First-principles data

* LiSrPuCl6 (P-31c, #163): r2SCAN+U μ_Pu 4.72 μB
* Ce2Ti2O7 pyrochlore: r2SCAN+U μ_Ce 0.91 μB
* FeNiPd14 (Amm2, #38): DFT (r2SCAN) μ_Fe 3.57 μB, μ_Ni 1.19 μB
* AgMn2PaO6 (R3, #146): r2SCAN+U μ_Pa 0.05 μB
* Tl2MoI6 (R-3, #148): r2SCAN+U+rVV10 μ_Tl -0.05 μB, μ_Mo 2.43 μB, μ_I -0.10 μB
* Ba12V4O19 (C2/m, #12): r2SCAN+U μ_V 0.90 μB
* RbCaMn2Br8 (P-3, #147): r2SCAN+U+rVV10 μ_Mn 4.28 μB
* Heusler Co2FeGe: DFT (r2SCAN) μ_Co 1.54 μB, μ_Fe 3.12 μB [experiment: ordered moment 2.56 μB (for Fe, 5 K, powder neutron diffraction)]